When a thin film exposing the (101̄0) face of K₂AlF₆ (with a thickness of about 10 Å, orientation given in the ordered crystal's own axes) is calculated with HSE, the computed energy gap is 0.00 eV.
When Ga₂(HPO₃)₃ (P6₃/m, No. 176) is calculated with HSE, the computed energy gap is 7.54 eV.
We ran HSE on CsMnPuI₆ (P312, No. 149) and found that its computed energy gap is 2.89 eV.
We ran DD-PBE0 on C₄H₁₂Si (Pnma, No. 62) and found that its computed energy gap is 9.55 eV.
When alpha-V2O5 (Pmmn) (+3% biaxial strain in the (100) plane) is calculated with optB88-vdW, the computed energy gap is 2.02 eV. Measurements on unstrained V2O5 (orthorhombic alpha-V2O5, Pmmn) find an optical gap of 2.47 eV (powder, UV-Vis absorption).
When HfCuGe (P6₃/mmc, No. 194) is calculated with AM05, the computed energy gap is 0.00 eV.
We ran r²SCAN on PbPrO₂Cl (P2₁/m, No. 11) (remark: 4f levels left out) and found that its computed energy gap is 3.45 eV.
We ran HSE on FeNiRh₂ (I4/mmm, No. 139) and found that its computed energy gap is 0.00 eV.
When ordered HfPtZn₀.₅Hg₀.₅ (P1̄, No. 2) is calculated with HSE, the computed energy gap is 0.00 eV.
When Fe2Si8As3P5 (P1) (P1 order with 58% unlike pairs) is calculated with MS0, the computed energy gap is 1.52 eV.
We ran HSE on In3AlP4 (P-43m) and found that its computed energy gap is 2.01 eV. Experiment gives In3AlP4 (alloy, P63mc) a band gap of 2.05 eV (nanostructure, 300 K, cathodoluminescence).
When Ag₂MnSnTe₄ (Pmn2₁, No. 31) is calculated with HSE, the computed energy gap is 0.96 eV.
We ran HSE on Ag₂SbSe₃ (Cmc2₁, No. 36) and found that its computed energy gap is 0.00 eV.
We ran r²SCAN+rVV10 on GaNbMoO7 (P21) (no spin) and found that its computed energy gap is 1.84 eV.
We ran HSE on SrCa₈Pd₆(0001) surface (R3̄, No. 148) (12.0 Å thick film) and found that its computed energy gap is 0.00 eV.
When Ca₄PdCu (C2/c, No. 15) is calculated with r²SCAN, the computed energy gap is 0.00 eV.
We ran GW (G₀W₀@HSE06) on CdIn₂SnAs₄ (I4̄2m, No. 121) and found that its computed energy gap is 0.38 eV.
When ordered AlAs₀.₅Sb₀.₅ (R3m, No. 160) (under uniaxial strain of -0.5% in the [112̄0] direction) is calculated with r²SCAN, the computed energy gap is 0.87 eV.
When SrSiF₆ (R3̄, No. 148) is calculated with HSEsol, the computed energy gap is 9.63 eV.
When NbSn₃S₂Se₆ (P2/m, No. 10) (under uniaxial strain of -1.5% in the [001] direction) is calculated with r²SCAN+rVV10, the computed energy gap is 0.00 eV.
When Pb3Sb8S15 (C2/c) is calculated with DD-RSH-CAM with r²SCAN's spin-orbit coupling, the computed energy gap is 2.20 eV. Measurements on it find a band gap of 1.6 eV (fülöppite).
We ran r²SCAN on Sc₆OsTe₂ (P6̄2m, No. 189) and found that its computed energy gap is 0.00 eV. When Sc6OsTe2 (P-62m) is measured, the band gap is 0 eV (a metal, no gap).
When RbCuSb₂Se₄·H₂O (Pnma, No. 62) is calculated with r²SCAN, the computed energy gap is 0.42 eV.
We ran optB88-vdW on Ba2ZrTiO6 (Fm-3m) (-1.5% uniaxial strain along [111]) and found that its computed energy gap is 2.20 eV. Experimentally, unstrained Ba2ZrTiO6 (alloy, Pm-3m) has a band gap of 3.3 eV (diffuse reflectance).